## La3Cr2AmV2O12 (P2)
r2SCAN+U results
mean Bader charge (La): 2.15 e
mean Bader charge (Cr): 1.86 e
mean Bader charge (Am): 2.04 e
mean Bader charge (V): 1.95 e
mean Bader charge (O): -1.34 e

## IrPt5Cu4 (#123)
HSE results
energy of formation: -0.11 eV/atom

## VIr3Ga2 (#123), at a pressure of 5 GPa
r2SCAN-L results
density of states within about 0.2 eV of the Fermi level: 0.486 states/eV per atom

## C11H20AuClN2 (#15)
r2SCAN+rVV10 results
electron mass (at 4° from [101]): 12 m_e
electron mass (along b): 14 m_e
electron mass (at 5° from [10−1]): 16 m_e

## Sb3S2 (#166)
r²SCAN results
lowest optical phonon at the zone centre (negative if imaginary): 29.06 cm⁻¹

## ordered GeSe0.5S0.5 (#26)
r2SCAN with spin–orbit coupling results
remark: The undoped crystal's own electrons and holes change the coefficient by 10 μV/K or more up to 10¹⁸ per cm³ at 900 K, and the second set's often at heavier doping and lower temperature too. Those values hang on the gap, and on giving electrons and holes the same relaxation time. r2SCAN usually makes a gap too narrow. HSE06 gives these bands a gap of 1.51 eV
undoped carriers of each sign (600 K): 7.8e+14 per cm³
undoped carriers of each sign (900 K): 9.5e+16 per cm³

## Ca13Y6F43 (#146)
r²SCAN results
calculated band gap: 1.04 eV

## RbLaSeS (#160)
r2SCAN+rVV10 results
highest phonon frequency: 254 cm-1
highest longitudinal phonon frequency at gamma: 254 cm-1
mean phonon frequency: 126 cm-1
Debye temperature of the mean phonon frequency: 241 K
widest phonon gap: 0 cm-1
zero point energy: 23.4 meV/atom

## Sr2SeBr2F (#72)
r2SCAN+rVV10 results
mean Bader charge (Sr): 1.60 e
mean Bader charge (Se): -0.75 e
mean Bader charge (Br): -0.79 e
mean Bader charge (F): -0.87 e

## aluminum orthoarsenate (AlAsO4) (#148)
r2SCAN+rVV10 results
volume: 11.1 Å³/atom
measured: AlAsO4 (P3121): volume = 13.63 Å³/atom (293 K, diffraction)

## MgTe (P42/mnm), at 1 GPa
evGW@r2SCAN results
calculated band gap: 4.51 eV
measured: MgTe (phase not stated) at ambient pressure: band gap = 3.5 eV (approximate value)

## K2WO4 (C2/m), holes
HSE06 with spin–orbit coupling results
highest power factor over relaxation time (300 K): 5.4 ×10¹⁰ W/(m K² s)
highest power factor over relaxation time (600 K): 8.1 ×10¹⁰ W/(m K² s)
highest power factor over relaxation time (900 K): 9.3 ×10¹⁰ W/(m K² s)

## Y3Cu (Pnma), (301) surface
r²SCAN results
work function: 3.16 eV

## Pd3PtAg (#12)
r²SCAN results
states at Fermi level with spin-orbit coupling: 1.17 per eV per atom

## TiRu3O8 (#10), neutral vacant Ti site, supercell of 48 atoms
GGA-PBEsol results
density of states within about 0.4 eV of the Fermi level: 0.619 states/eV per atom

## CaMgMn2O4 (#65)
r²SCAN results
lowest optical vibration at Γ: 124 cm⁻¹